[DFT-r2SCAN] Zn4P6N12S (space group I-43m, no. 217): atomic volume = 11.9 A^3/atom
[DFT-r2SCAN] Ti2V2C3 (space group R3m): atomic volume = 10.6 A^3/atom
[optPBE-vdW] NaH4WNS4 (space group I-4, no. 82): atomic volume = 19.1 A^3/atom
[DFT-r2SCAN] gupeiite (triiron silicide), uniaxial [001] strain of -1.6%: atomic volume = 11.1 A^3/atom [measured: unstrained Fe3Si (Fm-3m): volume = 11.24 Å³/atom (diffraction)]
[MACE-MPA-0+D3(BJ) (machine-learned potential)] cadmium tin oxide CdSn3O4 (space group I4mm, no. 107), under 8 GPa: atomic volume = 15.0 A^3/atom
[HSE06+D3] inverse spinel iron orthotitanate (space group Imma, no. 74) (remark: D3 may have made this false): atomic volume = 10.8 A^3/atom [measured: Fe2TiO4 (Fd-3m): volume = 11.14 Å³/atom (diffraction)]
[DFT-r2SCAN] rubidium zinc ruthenium fluoride Rb2Zn3RuF12 (space group R-3m, no. 166): atomic volume = 15.8 A^3/atom
[MACE-MPA-0 (machine-learned potential)] Ag2ZnSnSTe3 (space group Cm, no. 8): atomic volume = 30.4 A^3/atom
[r2SCAN+rVV10] C8H8BrClO (space group P2_1/c, no. 14): atomic volume = 11.1 A^3/atom
[DFT-r2SCAN] RaPdTeO6 (space group P312): atomic volume = 15.9 A^3/atom
[DFT-r2SCAN] Ca2PdIn3 (space group P63/mmc): atomic volume = 23.9 A^3/atom
[DFT-r2SCAN] La2Co2Si2C (space group C2/m, no. 12): atomic volume = 17.7 A^3/atom
[DFT-r2SCAN] barium strontium titanium oxide BaSr3Ti4O12 (space group I4mm, no. 107): atomic volume = 12.2 A^3/atom
[DFT-r2SCAN] CaHfO3 (space group R-3c): atomic volume = 12.9 A^3/atom
[r2SCAN+rVV10] V6MnCo (space group Cmmm), at 7.5 GPa: atomic volume = 11.8 A^3/atom
[DFT-r2SCAN] Hf2TaMn3 intermetallic (space group P6_3/mmc, no. 194): atomic volume = 16.7 A^3/atom
[DFT-HSE06] Sr2Rh3Sn (space group R-3m): atomic volume = 20.5 A^3/atom
[DFT-r2SCAN] Ti5Sn3 intermetallic (space group P6_3/mcm, no. 193): atomic volume = 19.0 A^3/atom [measured: volume = 19.13 Å³/atom (diffraction)]
[r2SCAN+rVV10] tantalum vanadium telluride TaV2Te6 (space group C2/m, no. 12): atomic volume = 27.0 A^3/atom
[DFT-r2SCAN] hafnium indium phosphide Hf3InP (space group Cmcm, no. 63): atomic volume = 20.7 A^3/atom
[DFT-r2SCAN] TaCu2In intermetallic (space group Fm-3m, no. 225): atomic volume = 15.3 A^3/atom
[DFT-r2SCAN] BiFeOTe2 (space group P1, no. 1): atomic volume = 23.2 A^3/atom
[DFT-r2SCAN] Hf2In intermetallic (space group I4/mmm, no. 139): atomic volume = 22.0 A^3/atom
[DFT-PBEsol] MnRhZn6 (space group Fm-3m): atomic volume = 13.2 A^3/atom
[PET-MAD-S 1.6 (machine-learned potential)] Cs5CuSbAs (space group R3m, no. 160): atomic volume = 41.3 A^3/atom
[DFT-r2SCAN] Ti5Nb5Sn6 (space group Amm2): atomic volume = 19.1 A^3/atom
[r2SCAN+rVV10] NbSeI3 (space group C2/c, no. 15): atomic volume = 33.8 A^3/atom
[DFT-r2SCAN] rubidium palladium iridium oxide RbPdIrO6 (space group P312, no. 149): atomic volume = 16.4 A^3/atom
[DFT-PBEsol] calcium cadmium zinc selenide CaCd2ZnSe4 (space group R3m, no. 160), under 1 GPa: atomic volume = 27.5 A^3/atom
[DFT-r2SCAN] AgHgInF6 (space group P42nm): atomic volume = 16.1 A^3/atom
[DFT-r2SCAN] scandium vanadium oxide ScV3O9 (space group C2/c, no. 15): atomic volume = 16.4 A^3/atom
[DFT-r2SCAN] HfFe2Si2 (space group I4/mmm): atomic volume = 14.0 A^3/atom